Calculated properties

Crystal & Symmetry & Case & Functional & Remark & Result & experiment \\
\hline
rock-salt FeO & - & started as rocksalt & PBE & - & density of states within about 0.2 eV of the Fermi level 0.635 states/eV per atom; mean Fermi velocity 3.187 10⁵ m/s; spin polarisation near the Fermi level -96.00 %; largest spin moment on one atom 3.585 μB & ordered moment 4.03 μB (for Fe, for the composition Fe₀.₉₉O, at 8 K, by neutron diffraction, on a powder) \\
MgCu2-type ZrW2 & - & +1% biaxial strain in the (110) plane & PBE & - & density of states within about 0.2 eV of the Fermi level 0.461 states/eV per atom & - \\
rock-salt ScN & - & +2% uniaxial strain along [001] & PBE & - & density of states within about 0.2 eV of the Fermi level 0.019 states/eV per atom; energy relative to the unstrained cell 4.352 meV/atom; uniaxial stress, positive in tension 6.214 GPa & - \\
TaWMoRu & F-43m & - & r2SCAN & - & density of states within about 0.2 eV of the Fermi level 0.693 states/eV per atom; mean Fermi velocity 4.201 10⁵ m/s & - \\
tetragonal ZrH2 & - & - & PBEsol & - & density of states within about 0.2 eV of the Fermi level 0.196 states/eV per atom; mean Fermi velocity 4.738 10⁵ m/s; Young's modulus (Hill average) 92.82 GPa; elastic constant C11 242.3 GPa; elastic constant C12 98.16 GPa; elastic constant C13 114.9 GPa & - \\
LiPtAl2 & Fm-3m & - & r2SCAN & - & density of states within about 0.2 eV of the Fermi level 0.228 states/eV per atom; mean Fermi velocity 10.50 10⁵ m/s & - \\
B2 MgAg & Pm-3m & at 15 GPa & PBE & - & density of states within about 0.2 eV of the Fermi level 0.258 states/eV per atom; mean Fermi velocity 13.18 10⁵ m/s; Drude plasma energy (mean over directions) 8.944 eV; resistivity times mean free path, ρλ (mean over directions) 8.482 10⁻¹⁶ Ω m² & - \\
VNbCN & R3m & - & r2SCAN & - & density of states within about 0.2 eV of the Fermi level 0.415 states/eV per atom; mean Fermi velocity 4.659 10⁵ m/s; Drude plasma energy (mean over directions) 5.109 eV; Drude plasma energy (in the basal plane) 5.668 eV; Drude plasma energy (along c) 3.748 eV; resistivity times mean free path, ρλ (mean over directions) 9.562 10⁻¹⁶ Ω m² & - \\
theta-TaN & - & +0.75% uniaxial strain along [1-100] & LDA (VWN) & - & density of states within about 0.2 eV of the Fermi level 0.038 states/eV per atom & - \\
AuAg2Sn & P-6m2 & - & LDA & doubtful & density of states within about 0.2 eV of the Fermi level 0.303 states/eV per atom; mean Fermi velocity 10.15 10⁵ m/s & - \\
LaAl2Ge2 & P-3m1 & - & r2SCAN & - & density of states within about 0.2 eV of the Fermi level 0.346 states/eV per atom; Drude plasma energy (mean over directions) 4.364 eV; Drude plasma energy (in the basal plane) 5.183 eV; Drude plasma energy (along c) 1.846 eV; resistivity times mean free path, ρλ (mean over directions) 18.61 10⁻¹⁶ Ω m²; resistivity times mean free path, ρλ (in the basal plane) 13.51 10⁻¹⁶ Ω m² & - \\
CaRu2P2 & I4/mmm & on the lattice of CaNi2P2 & PBE & - & density of states within about 0.2 eV of the Fermi level 0.312 states/eV per atom & - \\
ordered Hf0.5Zr0.5NbN2 & Cmmm & - & r2SCAN & - & density of states within about 0.2 eV of the Fermi level 0.430 states/eV per atom & - \\
α-WC & - & +1.5% biaxial strain in the (10-10) plane & r2SCAN & - & density of states within about 0.2 eV of the Fermi level 0.120 states/eV per atom; Drude plasma energy (mean over directions) 2.962 eV; resistivity times mean free path, ρλ (mean over directions) 32.52 10⁻¹⁶ Ω m²; energy relative to the unstrained cell 13.20 meV/atom; mean in-plane stress, positive in tension 13.22 GPa & - \\
fluorite-type LaH2 & Fm-3m & +1% biaxial strain in the (001) plane & PBEsol & - & density of states within about 0.2 eV of the Fermi level 0.321 states/eV per atom; mean Fermi velocity 5.035 10⁵ m/s; Drude plasma energy (mean over directions) 3.910 eV; Drude plasma energy (in the basal plane) 3.867 eV; Drude plasma energy (along c) 3.994 eV; resistivity times mean free path, ρλ (mean over directions) 16.90 10⁻¹⁶ Ω m² & LaH2 (Fm-3m): plasma energy 3.88 eV (film, ellipsometry) \\
A15 V3Ge & - & - & LDA & - & density of states within about 0.2 eV of the Fermi level 1.475 states/eV per atom & - \\